Computed values

Q: What does DFT-r2SCAN give for trigonal RbK3(SeO4)2 (P-3m1)?
A: The formation energy is -1.51 eV atom⁻¹.

Q: What does r2SCAN+rVV10 give for tetragonal La2InBi4 (P-4m2)?
A: The V/N is 32.7 Å^3/atom.

Task: estimate the r2SCAN+U+rVV10 result for rhombohedral Na2HgMnBr6 (R3).
Answer: calculated band gap Eg 1.76 eV

Task: estimate the DFT-r2SCAN result for monoclinic K2Na2F5 (C2/m).
Answer: calculated direct band gap 1.22 eV

Q: What does DFT-r2SCAN give for tetragonal TbCu4Al8 (I4/mmm)?
A: The mass per unit volume is 5.37 g/cm^3, the decomposition energy (negative if stable) is -8 meV/atom and the total DOS at the Fermi energy is 0.25 per eV per atom.

Q: What does SevenNet-l3i5 (machine-learned potential) give for triclinic BaNi3Ga2 (P-1) (remark: doubtful)?
A: The formation energy is -0.33 eV atom⁻¹.

Q: What does r2SCAN+U give for triclinic SrV4O10 (001) (P-1)?
A: The energy of adsorption of H2O at a metal or metalloid ion site is -0.50 eV, the energy of adsorption of CO at a metal or metalloid ion site is -0.15 eV and the relative energy of adsorption ΔEad(CO) − ΔEad(H2O) at a surface metal or metalloid ion is 0.34 eV.

Q: What does r2SCAN + SOC give for p-type carriers in triclinic Al11O15N (P1)?
A: The S at carrier concentration 1e+18 cm⁻³ and T = 600 K is 773 μV K⁻¹, the S at carrier concentration 1e+19 cm⁻³ and T = 600 K is 575 μV K⁻¹, the S at carrier concentration 1e+20 cm⁻³ and T = 600 K is 377 μV K⁻¹ and the S at carrier concentration 1e+21 cm⁻³ and T = 600 K is 179 μV K⁻¹.

Q: What does DFT-PBEsol give for cubic FrBiN2 (Fd-3m) (fixed FrNbN2 cell)?
A: The lowest zone-centre optic mode frequency (negative when imaginary) is -336.8 cm^-1.

Task: estimate the DFT-r2SCAN result for tetragonal Zr2TiPd4Sb4 (I-42m) (for T = 600 K).
Answer: size of cubic forces relative to harmonic forces in per cent for classical thermal motion 22, four-phonon scattering as a percentage of all scattering of heat-carrying phonons 7 and percentage of lattice thermal conductivity from wave-like tunnelling 3

Q: What does r2SCAN+rVV10 give for defect chalcopyrite HgIn2Te4?
A: The single-axis rms displacement u_rms (Hg, 298 K) is 0.161 Å, the single-axis rms displacement u_rms (In, 298 K) is 0.134 Å and the single-axis rms displacement u_rms (Te, 298 K) is 0.129 Å.

Q: What does MS-B86bl give for Cu5In (P-62m)?
A: The formation energy is 0.01 eV atom⁻¹.

Task: estimate the HSE06 + SOC result for monoclinic Sr4Bi2O (P21/m).
Answer: intrinsic Seebeck coefficient at 300 K -143 μV K⁻¹, intrinsic Seebeck coefficient at 600 K -111 μV K⁻¹ and intrinsic Seebeck coefficient at 900 K -99 μV K⁻¹

Task: estimate the DFT-r2SCAN result for ScTiIr (Pnma).
Answer: stiffness coefficient c11 178 GPa, stiffness coefficient c12 106 GPa, stiffness coefficient c13 107 GPa, stiffness coefficient c22 205 GPa, stiffness coefficient c23 121 GPa and stiffness coefficient c33 192 GPa

Task: estimate the a learned potential, harmonic, on a structure that the potential relaxed and DFT didn't result for orthorhombic CsLaCdS3 (Cmcm).
Answer: lowest zone-center optical phonon frequency (MLIP, imaginary shown as negative) 37 cm^-1, MLIP highest zone-center phonon frequency without the non-analytical correction 295 cm^-1, lowest phonon frequency at cell-doubling wavevectors from a machine-learning potential (negative if imaginary) 16 cm^-1, largest imaginary phonon frequency from a machine-learning potential (given as negative, 0 if none) 0 cm^-1, highest phonon wavenumber calculated with a machine-learning force field 307 cm^-1 and first moment of the normalised phonon DOS from a machine-learned potential 155 cm^-1

Q: What does r2SCAN+rVV10 give for rhombohedral Ba2AgP (R-3m)?
A: The electron band mass is 0.37 m_e.

Q: What does DFT-r2SCAN give for triclinic Ti4AlGeSi6 (001) (P-1) (remark: on (001), next to Ge, Si and Ti, at a higher saddle than the lowest, with the bond at 1.75 Å)?
A: The r²SCAN transition state energy for dissociative chemisorption of N2 is 0.33 eV.

Q: What does r2SCAN+rVV10 give for monoclinic Ba6Te5Se (C2/m) (for T = 600 K)?
A: The a-axis κph within one 100 nm crystallite is 1.9 W/(m K), the lattice thermal conductivity along the b axis within a single 100 nm grain is 1.7 W/(m K) and the intragranular κ_lat along the c axis (grain size 100 nm) is 1.9 W/(m K).

Q: What does DFT-PBEsol give for tetragonal Rh2CuAl (P4/mmm)?
A: The V/N is 12.8 Å^3/atom.

Q: What does DFT-r2SCAN give for orthorhombic BaZnO2 (barium zinc oxide) (Cmcm) (for T = 300 K)?
A: The a-axis κph within one 100 nm crystallite is 4.5 W/(m K), the lattice thermal conductivity along the b axis within a single 100 nm grain is 2.3 W/(m K) and the intragranular κ_lat along the c axis (grain size 100 nm) is 3.2 W/(m K).

Q: What does HSE06+D3 give for tetragonal LaCuOSe (lanthanum copper oxyselenide) (P4/nmm)?
A: The V/N is 17.2 Å^3/atom.
When it is measured, the volume is 18.19 Å³/atom (diffraction).

Q: What does DFT-HSE06 give for Zn2Al3SiAsTe7 (Pm)?
A: The calculated band gap Eg is 1.87 eV.

Q: What does DFT-r2SCAN give for orthorhombic V6AuAl5 (Immm)?
A: The 3d-projected local density of states at the Fermi level per eV per vanadium atom is 0.37, the 5d-projected local density of states at the Fermi level per eV per gold atom is 0.045 and the 3p-projected local density of states at the Fermi level per eV per aluminum atom is 0.088.

Task: estimate the r2SCAN with HSE06 band edges result for Li on Mg's site in Ba2MgC6O6N6 (R-3) (in equilibrium with the phases into which the crystal would decompose) (remark: further charges may be stable).
Answer: defect formation energy at the valence band maximum (q = 0) 2.76 eV and defect formation energy at the valence band maximum (q = -1) 3.67 eV